Experimental results

NdCl3O12 (P63/m, Z = 2, diffraction) by measurement -> cell volume V 440.9 Å³
UB2O6 (C2/c, Z = 4, diffraction) by measurement -> cell volume V 462.7 Å³